DFT results

| crystal | symmetry | system | functional | remark | result | measured |
|---|---|---|---|---|---|---|
| pyrite-type GeN2 | Pa-3 | - | HSE | - | calculated widest gap near the Fermi level 3.955 eV; calculated gap between filled and empty levels 3.955 eV | - |
| Sc2NbGe2 | P4/mbm | - | r²SCAN | - | mean Bader charge (Sc) 1.50 e; mean Bader charge (Nb) 0.15 e; mean Bader charge (Ge) -1.57 e | - |
| Zr2AgAuZn2 | P-6m2, no. 187 | at 7.5 GPa | r²SCAN | - | lowest optical phonon at the zone centre (negative if imaginary) 87.99 cm⁻¹ | - |
| Zr4PSe5 | C2/m, no. 12 | - | r²SCAN | - | energy of formation -1.58 eV/atom | - |
| Ti6SiN4 | Cmcm, no. 63 | - | the RPA on the bulk modulus (on r2SCAN's orbitals) | - | bulk modulus by the RPA 215 GPa | - |
| TmPtIn | P-62m, no. 189 | - | r²SCAN | - | electrons per atom (filled shells, Tm 5d) 2.0; band centre from the Fermi level (filled shells, Tm 5d) -2.72 eV; electrons per atom (filled shells, Pt 5d) 9.0; band centre from the Fermi level (filled shells, Pt 5d) -3.47 eV; electrons per atom (filled shells, In 5s) 1.1; band centre from the Fermi level (filled shells, In 5s) -6.10 eV | - |
| Mg2ZnBN3 | P63/mmc | at 300 K | r²SCAN | - | median free path (heat carriers) 47 nm; median speed (heat carriers) 3.4 km/s; median lifetime (heat carriers) 13 ps | - |
| SrV2O5 | Pmmn | - | r2SCAN+U with independent particles and r2SCAN+U's gap, where absorption reaches 1 per μm | by direct transitions alone, 0.09 eV above the indirect gap | photon energy at which absorption reaches 1 per μm 1.77 eV | - |
| KNbSe2 | P63/mmc, no. 194 | - | GGA-PBEsol | - | volume 22.2 Å³/atom | volume = 22.34 Å³/atom (diffraction) |
| cotunnite HfO2 | - | +3% biaxial strain in the (001) plane | SevenNet-0 (machine-learned potential) | - | volume 10.5 Å³/atom | unstrained HfO2 (P21/c): volume = 11.53 Å³/atom (diffraction) |
| SrCuSb | P63/mmc, no. 194 | carbon on the antimony site (C_Sb) | r2SCAN+rVV10 with HSE06 band edges | - | transition level above valence band (0/-1) 0.01 eV; transition level below conduction band (0/-1) 0.40 eV | - |
| Ca3TcO6 | R-3 | - | HSE | - | calculated least direct gap 1.60 eV | - |
| La2Pd3Ga9 | C2/c | - | r²SCAN | - | field gradient Vzz (La) 1.51 ×10²¹ V/m²; field gradient's asymmetry (La) 0.20; quadrupole coupling size (La) 7.51 MHz; highest NQR line (La) 1.60 MHz | - |
| V2Cr4C3P3 | C2/c, no. 15 | - | r²SCAN | - | volume 10.9 Å³/atom | - |
| VWB3 | Cmcm, no. 63 | - | r²SCAN | - | permittivity at 633 nm (ε1) -8.7; permittivity at 633 nm (ε2) 22 | - |
| MnRh2IrS8 | P2/m, no. 10 | - | r²SCAN | - | resistivity times mean free path along worst axis 49.6 ×10⁻¹⁶ Ω m² | - |
| MnRhCoZn | F-43m, no. 216 | - | PBEsol+DMFT | - | largest lasting moment of a d shell in the paramagnet 3.520 μB; largest instantaneous moment of a d shell 3.691 μB | - |
| RbIBr2 | P63/mmc | - | r2SCAN+rVV10 | - | nearest neighbours (I–Br) 2.72 Å; nearest neighbours (Rb–Br) 3.42 Å | - |
| Pd5S2 | P-1, no. 2 | neutral missing palladium atom (v_Pd) (3-fold site), 28-atom cell, S-rich | r2SCAN+SOC | doubtful: it includes the strain energy of another functional's geometry | defect formation energy 0.11 eV | - |
| SrB2S4 | Cccm, no. 66 | at 300 K | r²SCAN | - | median free path (heat carriers) 25 nm; median speed (heat carriers) 3.4 km/s; median lifetime (heat carriers) 5.9 ps | - |
| cubic ScRh3(100)/cubic Ag3PO4(100) junction | - | - | r2SCAN+rVV10 | this method failed a lab check: work of separation | work of separation 2.90 J/m² | - |
| RbAg2AsCl8 | P-1, no. 2 | - | r2SCAN+rVV10 | - | field gradient Vzz (Rb) 4.30 ×10²¹ V/m²; field gradient's asymmetry (Rb) 0.37; quadrupole coupling size (Rb) 13.9 MHz; highest NQR line (Rb) 7.10 MHz; field gradient Vzz (Ag) -5.34 ×10²¹ V/m²; field gradient's asymmetry (Ag) 0.33 | - |
| CdZn2S3 | R3m, no. 160 | antimony on the zinc site (Sb_Zn) (site 1 of 2), 1 in 8 | GGA-PBEsol | doubtful: the moment doesn't fit the electron count, so bands are partly filled on this k-mesh | net spin moment of the cell 0.704 μB; largest spin moment on one atom 0.202 μB | - |
| cubic V3Si(100)/rhombohedral MgCN2(01-12) junction | - | - | r2SCAN+rVV10 | this method failed a lab check: work of separation | work of separation 1.01 J/m² | - |